First-principles data

When C₂Ca₂Re (space group Pnma, No. 62) is calculated with r2SCAN meta-GGA, the bulk resistivity at room temperature is 50 μΩ cm.

We ran r2SCAN meta-GGA on NASICON-type Mo₂O₁₂P₃Sr and found that its magnetization is 0.23 T and its spin polarisation at the Fermi level is 100 %.

When As₂Co₂CuO₈ (space group P-1, No. 2) is calculated with HSE06 hybrid DFT, the largest sphere-integrated Co moment magnitude is 2.59 μ_B and the largest sphere-integrated Cu moment magnitude is 0.75 μ_B.

When the As–Be complex (AsN–BeGa) in hexagonal GaN is calculated with HSE06 hybrid DFT (remark: As_N–Be_Ga can rearrange into a lower defect; shallow levels aren't counted), the lowest stable charge state is -1 e.

We ran r2SCAN meta-GGA on the (101) surface plane of zircon-type LaO₄V (top layer La, then 2 O, from the bulk band edges) and found that its surface IP is 5.6 eV.

We ran G₀W₀@HSE06 on Cl₅Pb₂Rb (space group P2₁/c, No. 14) (r2SCAN+rVV10 optimized structure) and found that its calculated direct band gap is 5.96 eV. Experimentally, it has a band gap of 4.83 eV (monoclinic).

We ran HSE06 hybrid DFT on Pb3Cd3SeTe5 (space group Cm) (remark: doubtful: the k-points may have missed a band edge, or a crossing of bands) and found that its calculated VBM–CBM gap is 0.3 eV.

When N₇P₃Sc₂ (space group P-42₁m, No. 113) is calculated with r2SCAN meta-GGA, the longitudinal e_max is 0.50 C/m2, the max. longitudinal piezo coefficient d is 2.7 pC/N, the highest shear-mode piezoelectric charge coefficient is 5.8 pC/N, the magnitude of the hydrostatic piezoelectric strain constant is 0.0 pC/N, the longitudinal g_max is 21.2 mV m/N and the largest squared thickness coupling factor is 0.6 %.

When O₁₁P₃RuSi (space group R-3c, No. 167) is calculated with HSE06 hybrid DFT, the largest sphere-integrated Ru moment magnitude is 0.67 μ_B. As measured, it has an ordered moment of 0.35 μB (for Ru, at 0.08 K, by neutron diffraction, on a powder).

We ran r2SCAN meta-GGA on F₆PdRu (space group R-3, No. 148) and found that its nearest-neighbour Ru–F distance is 1.92 angstrom and its nearest-neighbour Pd–F distance is 2.17 angstrom.

When AuGaY (space group Imm2, No. 44) is calculated with r2SCAN meta-GGA, the interband contribution to ε_2 at 0.5 eV is 21, the interband contribution to ε_2 at 0.75 eV is 30, the interband contribution to ε_2 at 1 eV is 26, the interband contribution to ε_2 at 1.25 eV is 37, the interband contribution to ε_2 at 1.5 eV is 25 and the interband contribution to ε_2 at 2 eV is 15.

When Ag₂SrZn₂ (space group P4/nmm, No. 129) is calculated with r2SCAN meta-GGA, the Ag 4d orbital occupancy per atom is 9.9, the E_F-referenced center of mass of the occupied Ag 4d partial DOS is -5.16 eV, the Zn 3d orbital occupancy per atom is 10 and the E_F-referenced center of mass of the occupied Zn 3d partial DOS is -7.52 eV.

When Cu₄GeP₈ (space group I4₁/a, No. 88) is calculated with r2SCAN meta-GGA, the formation energy per atom is -0.1 eV/atom.

When Cr₃Li₄MnO₁₆P₄ (space group Pm, No. 6) is calculated with r2SCAN+U, the N_v at 300 K is 3.4e+20 cm^-3, the splitting between the top valence band and the next same-spin band is 0.17 eV and the ΔE to VB top of opposite spin is 0.02 eV.

When BMg₃N₃ (space group P4/mmm, No. 123) is calculated with HSE06 hybrid DFT, the V/N is 11 Å3/atom. In experiments on BMg3N3 (P63/mmc), the volume is 12.46 Å³/atom (diffraction).

We ran r2SCAN+U on BiNi₂O₆Sb (space group R3, No. 146) and found that its formation energy per atom is -1.4 eV/atom.